Calculated properties

With r2SCAN, we obtain for ordered Zr2Ga0.5Al0.5 [P4/mcc] a density of states at the Fermi level of 0.86 per eV per atom. Calculations on AgAs2Ga3Se2 [P-4m2] with r2SCAN yield a ρ_calc of 5.44 g/cm³, a ΔE vs. competing phases of 16 meV per atom and an energy of cohesion of 3.25 eV/atom. Calculations on Br3ClCsOV [P1] with mBEEF (remark: doubtful) yield an electron band mass of 5.05 m₀. Calculations on an Y-on-Ce substitution (Y_Ce) in CeFe2P2 [I4/mmm] (1 in 5) with SevenNet-l3i5 (machine-learned potential) yield a substitution energy E_sub of -0.18 eV. With r2SCAN, we obtain for F6KRb2Tb [P21/c] an electron DOS mass mde of 0.54 m₀, a conduction-band effective DOS at 300 K of 9.9e+18 cm⁻³, a splitting between the lowest and second-lowest conduction bands of 1.72 eV, an effective hole mass of 48 m₀, a mdh* of 33 m₀ and an effective DOS Nv (T = 300 K) of 4.8e+21 cm⁻³. Calculations on Pm-3m ErMg (100)/Fm-3m MgO (100) with r2SCAN+rVV10 (remark: this method failed a lab check: work of separation) yield an ideal work of separation of 0.75 J/m2. With r2SCAN, we obtain for CGa2Ru2Y2 [C2/m] an elastic shear modulus of 54.3 GPa, a Young's modulus E of 141 GPa, a lateral contraction ratio ν of 0.29, a ρ_calc of 7.11 g/cm³, a bulk modulus (K) of 113 GPa and an elastic anisotropy (universal index) of 0.73. With r2SCAN, we obtain for Ga4Ir2LaY [Amm2] an electric field gradient Vzz at La of 7.14 ×10²¹ V/m², a La NQCC (absolute value) of 35.5 MHz, a highest pure quadrupole resonance frequency of lanthanum of 7.46 MHz, an electric field gradient Vzz at Y of -10.1 ×10²¹ V/m² and an Y quadrupolar asymmetry parameter ηQ of 0.97. With r2SCAN+rVV10, we obtain for P63mc AlN (0001)A/P63/mmc Zr2N2S (0001) an ideal work of separation of 3.23 J/m2, a minimum interfacial distance of 1.86 Å and an interfacial dipole of -1.65 eV. With PBEsol, we obtain for InAl3P3As [P3m1] (on the lattice of InGa3P3As) (remark: without LO-TO splitting) an ω_max(Γ) of 450 cm⁻¹. With r2SCAN, we obtain for ordered Mg0.5Zn0.5O [P3m1] (+1.5% uniaxial strain along [0001]) an average volume per atom of 11.9 Å3/atom. Calculations on a Li-on-Cd substitution (Li_Cd) in BeCdGe2P4 [I-4] with HSE06 yield a trap level Et − Ev (-1/0) of 0.04 eV and a trap depth Ec − Et (-1/0) of 1.68 eV. Calculations on Al2Fe3Si3 [P-1] with PBEsol (remark: doubtful: the gap is so narrow that the bands may be inverted) yield a reciprocal of the direction-averaged inverse hole effective mass of 0.358 m₀. In experiments on it, the hole mass is 0.7 m_e (polycrystal, 300 K, density-of-states mass from Seebeck coefficient and Hall density). Calculations on CaGe2IrMn [I-4m2] with r2SCAN yield an average volume per atom of 17.8 Å3/atom. Calculations on a Zr-on-Nd substitution (Zr_Nd) in HNdO5S [P21/c] (in the growth that favours it most) with r2SCAN with HSE06 band edges yield a formation energy at the VBM for charge state +1 of -1.84 eV, a formation energy at the VBM for charge state 0 of 3.14 eV and a formation energy at the VBM for charge state -1 of 9.78 eV. With r2SCAN, we obtain for ScNiZn5 [P4/mmm] a L* value of 82, a CIE a* of -5, a b* value of 7 and a CIELAB chroma C* of 9.